formula  space group  system  theory  remark  result  measured
As1 Cu1 Ga2 Te2  I-4m2  point defect N_Te, in the growth that favours it most  r2SCAN+rVV10 with HSE06 band edges  -  charge-state 0 formation energy (E_F at the VB maximum) 2.67 eV; charge-state -1 formation energy (E_F at the VB maximum) 2.71 eV  -
Ag1 Cd1  P4/mmm  -  CHGNet 0.3.0 (machine-learned potential)  -  average volume per atom 19.5 Å3/atom  Ag1 Cd1 (Pm-3m): volume = 18.46 Å³/atom (diffraction)
Cr1 O4 Ta1  Cmmm  -  r2SCAN+U  -  crystal density 7.57 g/cm³; formation energy ΔE_cp relative to the most competing phases 24 meV atom⁻¹  -
Br1 Cl4 Mn2  Fdd2  -  r2SCAN+U+rVV10  -  avg. Bader charge (Mn) 1.49 e; avg. Bader charge (Br) -0.48 e; avg. Bader charge (Cl) -0.63 e  -
Al2 Co2 Ge1  P-3m1  -  TPSS  -  density of states within about 0.2 eV of the Fermi energy 0.626 states/eV per atom  -
Ge1 K1 S1 Te2 Tl1  C2/m  -  r2SCAN+rVV10  -  heat of formation -0.60 eV/atom  -
Cu1 Fe1 La1 O6 Zn1  Pc  -  r2SCAN+U  -  heat of formation -1.81 eV/atom  -
Fe8As  I4/mmm  -  DFT (r2SCAN)  elastically unstable  elastic constant C11 289 GPa; elastic constant C12 78.2 GPa; elastic constant C13 115 GPa; elastic constant C33 218 GPa; elastic constant C44 39.4 GPa; elastic constant C66 -36.4 GPa  -
Ba1 Ga2 Se2 Te2  Cccm  -  r2SCAN+D3(BJ)-ATM  -  ε_∞ (isotropic average) 6.270; orientationally averaged refractive index in the long-wavelength limit 2.504  -
Ba2 Cl1 Cs1 S4 Sn1  I4/mcm  -  r2SCAN+rVV10  -  absolute value of eQV_zz/h at the barium nucleus 8.24 MHz; highest zero-field quadrupole resonance frequency of the Ba nuclei 4.41 MHz; Sn-site V_zz -5.81 ×10²¹ V/m²; EFG asymmetry parameter η at the Sn site 0.00; S-site V_zz 13.3 ×10²¹ V/m²; EFG asymmetry parameter η at the S site 0.08  -
Ti4C2O  C2/m  -  DFT (r2SCAN)  -  Ti-3d N(E_F) per eV per Ti atom 0.64; C-2p N(E_F) per eV per C atom 0.049; O-2p N(E_F) per eV per O atom 0.051  -
Ca3Pt2Au  P4/mmm  -  DFT (r2SCAN)  -  (ρλ)_max (worst transport axis) 20.8 ×10⁻¹⁶ Ω m²  -
I4/mmm Mn2Au(110) with a Fm-3m Al(111) overlayer  -  -  r2SCAN+rVV10  -  work of separation 2.81 J/m^2; minimum interfacial distance 2.69 Å; contact potential difference Φ(film) − Φ(substrate) -0.678 eV  -
spinel ZnSc2O4  -  point defect O_i  r2SCAN with HSE06 band edges  further charges may be stable  N_unpaired (q = +1) 1; N_unpaired (q = 0) 0.00; N_unpaired (q = -2) 0.00  -
a-La–Al–O–N (23.7 at.% La, 19.4 at.% Al, 41.6 at.% O and 15.4 at.% N)  -  -  DFT (r2SCAN)  a learned potential made the glass  static relative permittivity 20.163  -
SrMnTeO6  P312  -  r2SCAN+U  -  √⟨u²⟩ per Cartesian component for Sr at 0 K 0.041 Å; √⟨u²⟩ per Cartesian component for Mn at 0 K 0.036 Å; √⟨u²⟩ per Cartesian component for Te at 0 K 0.029 Å; √⟨u²⟩ per Cartesian component for O at 0 K 0.055 Å  -
ordered Mg0.125Zn0.875O  Cm  -  DFT (r2SCAN)  -  bulk modulus divided by modulus of rigidity 3.41; longitudinal acoustic velocity 6.17 km s⁻¹; sound velocity v_T (shear mode) 2.83 km s⁻¹; Debye velocity 3.19 km s⁻¹; characteristic Debye temperature Θ 417 K; minimum lattice contribution to the thermal conductivity 1.3 W/(m·K)  -
Eu1 Ge2 Mn1 Rh1  I-4m2  -  DFT (r2SCAN)  -  plasma frequency ω_p 1.96 eV; v_F,rms 1.96 ×10⁵ m/s; product of resistivity and mean free path 26.9 ×10⁻¹⁶ Ω m²; minimum plasma frequency 1.70 eV; ω_p,max 2.09 eV; ρλ product along the best axis 24.2 ×10⁻¹⁶ Ω m²  -
TiCoPtZn  F-43m  (100) surface, ending in CoPt over TiZn and, on the other side, ending in TiZn over CoPt  DFT (r2SCAN)  -  surface energy γ̄ (mean of top and bottom surfaces) 2.49 J/m^2; mean direction-averaged surface stress (tensile positive) 2.8 N/m  -
Al2 Pd1 Sr2  C2/c  -  DFT (r2SCAN)  -  unscreened intraband plasma energy 2.66 eV; lowest bare plasma energy over all polarisations 2.13 eV; energy of the lowest plasmon mode 10.61 eV; plasmonic FOM (−Re ε/Im ε) at 633 nm 0.25; percentage of solar radiation absorbed by an opaque slab 43 %; luminous transmittance of a 10 nm thick film 33 %  -
Mg1 N1 Zr3  Pmmm  -  DFT (r2SCAN)  -  (ρλ)_max (worst transport axis) 34.1 ×10⁻¹⁶ Ω m²  -
ZnMoTeO6  P21212  Te on Mo's site  r2SCAN+rVV10 with HSE06 band edges  -  ZPL (h⁺ capture at q = -2) 2.40 eV; Franck–Condon shift for hole capture at charge -2 0.61 eV; average phonon energy ⟨ħω⟩ for hole trapping at a defect of charge -2 43 meV; lower bound on the Huang–Rhys factor S for hole capture in charge state -2 14.2; ΔE_b (classical, nonradiative hole capture, q = -2) 1.32 eV; luminescence band maximum for radiative capture of a hole by the defect with charge -2 1.79 eV  -
a-GeSbS (atomic ratio Ge:Sb:S = 27:38:35)  -  -  r2SCAN+rVV10  a learned potential made the glass  volumetric mass density 4.68 g/cm³  -
Au1 Ga2 Pd1 Sr1  I-4m2  -  DFT (r2SCAN)  -  intensity reflection coefficient at 450 nm 55 %; intensity reflection coefficient at 550 nm 71 %; intensity reflection coefficient at 633 nm 72 %; intensity reflection coefficient at 650 nm 72 %  -
cubic Ba2BiTaO6  -  electron transport  r2SCAN + spin-orbit coupling  -  Seebeck coefficient S at T = 600 K and doping concentration 1e+18 cm⁻³ -643 μV K⁻¹; Seebeck coefficient S at T = 600 K and doping concentration 1e+19 cm⁻³ -446 μV K⁻¹; Seebeck coefficient S at T = 600 K and doping concentration 1e+20 cm⁻³ -254 μV K⁻¹; Seebeck coefficient S at T = 600 K and doping concentration 1e+21 cm⁻³ -103 μV K⁻¹  -
C14H16CoN6O4S2  P-1  -  r2SCAN+rVV10  -  total magnetic moment per atom 0.07 μB per atom  -
Cr1 Fe6 Mn1  R-3m  -  r2SCAN + spin-orbit coupling  -  m_orb(Cr) for M ∥ c -0.022 Bohr magnetons  -
Al1 N1  -  nearest-neighbor Ti_Al–H_i pair  DFT (r2SCAN)  -  pair binding energy (Ti_Al⁺¹ + H_i⁺¹ ⇌ (Ti_Al–H_i)⁺², positive = bound) -0.58 eV; pair binding energy (Ti_Al⁺¹ + H_i⁻¹ ⇌ (Ti_Al–H_i)⁰, positive = bound) 1.31 eV; pair binding energy (Ti_Al⁰ + H_i⁻¹ ⇌ (Ti_Al–H_i)⁻¹, positive = bound) 0.72 eV; pair binding energy (Ti_Al⁻¹ + H_i⁻¹ ⇌ (Ti_Al–H_i)⁻², positive = bound) 0.09 eV  -
Co1 Cr2 Ni1  Pmmm  -  r2SCAN + spin-orbit coupling  -  μ_orb of Co (spins ∥ a) 0.065 Bohr magnetons; μ_orb of Ni (spins ∥ a) -0.005 Bohr magnetons; m_orb(Co) for M ∥ b 0.055 Bohr magnetons; m_orb(Ni) for M ∥ b 0.004 Bohr magnetons  -
Ca1 O7 P2 V1  P-1  -  r2SCAN+U  -  bulk modulus divided by modulus of rigidity 1.65; longitudinal acoustic velocity 6.51 km s⁻¹; sound velocity v_T (shear mode) 3.77 km s⁻¹; Debye velocity 4.19 km s⁻¹; characteristic Debye temperature Θ 550 K; minimum lattice contribution to the thermal conductivity 1.5 W/(m·K)  -
C13H12F3N5  P-1  -  r2SCAN+rVV10 shifted to the HSE06 gap  -  589 nm refractive index along an indicatrix axis inclined at 40° to b 1.50; RI at 589 nm (vibration direction 33° from a) 1.81; 589 nm refractive index along an indicatrix axis inclined at 51° to b 2.21  -
Ga2 Ir1 Pt1  P4/mmm  -  DFT (r2SCAN)  -  unscreened intraband plasma energy 6.54 eV; lowest bare plasma energy over all polarisations 5.57 eV; energy of the lowest plasmon mode 18.74 eV; plasmonic FOM (−Re ε/Im ε) at 633 nm 0.18; percentage of solar radiation absorbed by an opaque slab 40 %; luminous transmittance of a 10 nm thick film 32 %  -